crystal & symmetry & system & theory & result & observed \\
\hline
WMoSe4 & Pmmn & sheet, 3 layers & PBE+D3(BJ) & cleavage energy E$_{cl}$ 0.59 J m-2 & - \\
CsPO$_2$S & P$\bar{1}$ & - & r²SCAN0 & volume 23.5 Å3/atom & CsPO2S (P21/c): volume 23.69 Å³/atom (diffraction) \\